Calculated properties

CdZn₃S₄ in Cm | PBEsol | bulk elastic modulus 72 GPa
delafossite silver indium oxide, -0.5% (0001) biaxial strain | PBEsol | bulk elastic modulus 128 GPa
SrTi(BO₃)₂ in R3̄c | r2SCAN | bulk elastic modulus 120 GPa
TiSiO₄ (titanium orthosilicate) in I4₁/amd, spin polarization neglected | PBE | bulk elastic modulus 220 GPa
CdTe (cadmium(II) telluride) in P6₄22 | r2SCAN+rVV10 | bulk elastic modulus 48 GPa; vs expt.: CdTe (zincblende, F-43m): bulk modulus = 42 GPa
Na₂SiSe₃ in Cmc2₁ | r2SCAN | bulk elastic modulus 26 GPa
pyrite-type SiP2 in Pa-3 | PBE | bulk elastic modulus 110 GPa; vs expt.: SiP2 (phase not stated): bulk modulus = 128.4 GPa (298 K)
K8TeSe3 in Pm-3m | PBEsol+D3(BJ) | bulk elastic modulus 22 GPa
Nb₂MoB₆ in R3̄m | PBE | bulk elastic modulus 290 GPa
KAuTe₂ in P4/mbm, spin polarization neglected | r2SCAN+rVV10 | bulk elastic modulus 23 GPa
RuPo₂ in Pbcn | r2SCAN+rVV10 | bulk elastic modulus 100 GPa
CsCl-type ScAg | PBEsol | bulk elastic modulus 92 GPa
Sn₃Si in P4̄m2 | PET-MAD-S 1.6 (machine-learned potential) | bulk elastic modulus 47 GPa
antifluorite dipotassium monosulfide | PBEsol | bulk elastic modulus 21 GPa
ZrSc₂B₆ in R3̄m | PBEsol | bulk elastic modulus 217 GPa
α-Sn in Fd-3m, +1.6% biaxial strain in the (110) plane | PBEsol | bulk elastic modulus 38 GPa; vs expt.: unstrained Sn (Fd-3m): bulk modulus = 42.5 GPa (semiconducting form)
PbFCl-type BaFI | PET-OMAD-S (machine-learned potential) | bulk elastic modulus 29 GPa; vs expt.: bulk modulus = 36 GPa (powder, high-pressure X-ray diffraction)
MgPbSe₂ in R3̄m | PBEsol | bulk elastic modulus 59 GPa
Cs₃KV₂O₆F₂ in P3̄m1 | r2SCAN+rVV10 | bulk elastic modulus 28 GPa
In₇Si₈O₁₆Se₇ in P6̄ | r2SCAN+rVV10 | bulk elastic modulus 24 GPa
hexagonal lanthanum oxysulphide in P3̄m1 | PBEsol | bulk elastic modulus 108 GPa
RuCuNb₂ in P4/mmm | MACE-MPA-0 (machine-learned potential) | bulk elastic modulus 147 GPa
Co2RhAl3 in P-3m1 | PET-OMAD-S (machine-learned potential) | bulk elastic modulus 184 GPa
spinel lithium zinc chloride | r2SCAN | bulk elastic modulus 36 GPa
MgAg₂Zn in Fm3̄m | PBE | bulk elastic modulus 77 GPa
LiCu₂Si in Fm3̄m | PBEsol | bulk elastic modulus 118 GPa
hawleyite (cadmium monosulfide) | PBEsol | bulk elastic modulus 62 GPa; vs expt.: CdS (hexagonal, P63mc): bulk modulus = 59 GPa (293 K, polycrystal average from single-crystal data)
ZrTi₂B₂O in Cmmm | PBE | bulk elastic modulus 214 GPa
NiCr(BO₃)₂ in R3̄ | r2SCAN+U | bulk elastic modulus 184 GPa
Mn₂B (dimanganese boride) in I4/mcm, spin polarization neglected | PBE | bulk elastic modulus 321 GPa
rock-salt zinc telluride in Fm3̄m | r2SCAN | bulk elastic modulus 61 GPa; vs expt.: ZnTe (F-43m): bulk modulus = 50.9 GPa
hexagonal close-packed palladium, hcp (A3) input geometry | GFN1-xTB (tight binding) | bulk elastic modulus 149 GPa; vs expt.: Pd (phase not stated): bulk modulus = 193.1 GPa (single crystal, 300 K, from cubic single-crystal elastic constants)